First-principles data

A (100) thin film of IrRh5 (around 13 Å thick, {111} surface in the parent cubic setting) was studied in LDA, where its electronic density of states near the Fermi level (within about 0.2 eV) equals 1.425 states/eV per atom.
GaAl2N3 (P3m1) was studied in PBEsol (remark: without LO-TO splitting), where its ω_max(Γ) equals 773 1/cm.
Within PET-OMat-S (machine-learned potential), Zr3TiZnAl3 (Pm) is found to have a Hill-averaged shear modulus GH of 47.33 GPa and a modulus of elasticity (Hill average) of 122.7 GPa.
Within r2SCAN+rVV10, Na3YBi2 (P-3m1) is found to have a mass density of 5.80 g/cm^3, an energy above the convex hull of competing phases of 78 meV per atom and an E_coh of 2.77 eV/atom.
Ca5Ni9Sn2B2 (P-6m2) was studied in r2SCAN, where its mass density equals 5.93 g/cm^3, its energy above the convex hull of competing phases equals 65 meV per atom, its E_coh equals 4.30 eV/atom and its electronic density of states at the Fermi level N(EF) equals 0.82 per eV per atom.
Within r2SCAN, SrPbGeSe4 (Ama2) is found to have a magnetic moment of 0.00 μ_B/atom.
Within r2SCAN+rVV10, KCrBr3 (Pnma) is found to have a mass density of 3.99 g/cm^3, an energy above the convex hull of competing phases of -5 meV per atom, an E_coh of 3.21 eV/atom and an electronic density of states at the Fermi level N(EF) of 0.19 per eV per atom.
AgV2S4 (C2/m) was studied in r2SCAN, where its mass density equals 4.40 g/cm^3, its energy above the convex hull of competing phases equals 9 meV per atom, its E_coh equals 4.34 eV/atom and its electronic density of states at the Fermi level N(EF) equals 0.37 per eV per atom.
KCrSe2 (R-3m) was studied in r2SCAN, where its formation energy equals -1.13 eV/atom.
Within HSE (33% exact exchange) defect and phase energies in mass action, GaAs:Be ([Be] = 10^20.5 cm⁻³, growth temperature 900 °C, anion share 0.7) is found to have a log10 of the solubility limit in cm⁻³ of 19.91 and a thermodynamic supersaturation of 0.270 eV.
LiSrAuC4 (P1) was studied in r2SCAN, where its average volume per atom equals 17.4 Å³ per atom.
Within r2SCAN, CsCuF4 (I4/mcm) is found to have a maximum on-site magnetic moment of 1.07 μB, a magnetic polarization J of 0.00 T and an E(lowest non-FM order) − E(FM) of -275 meV per magnetic atom.
Within PBE+D3(BJ), a free-standing 2D crystal of tetradymite-type Bi2SeTe2 (2L) is found to have a cleaving energy of 0.44 J/m^2.
Within r2SCAN+rVV10, Ta2O5 (C2) is found to have an average volume per atom of 10.9 Å³ per atom. In experiments on Ta2O5 (Pmmm), the volume is 12.73 Å³/atom (diffraction).
BaN (C2/m) was studied in HSE06, where its mass density equals 4.07 g/cm^3.
Within rev-vdW-DF2, a free-standing 2D crystal of PdTaNbS6 (Cm) (2L) is found to have a cleaving energy of 0.38 J/m^2.